Task: estimate the PBE result for rock-salt hafnium nitride (space group Fm-3m, cubic).
Answer: volume 11.6 Å³ per atom
When it is measured, the volume is 11.53 Å³/atom (diffraction).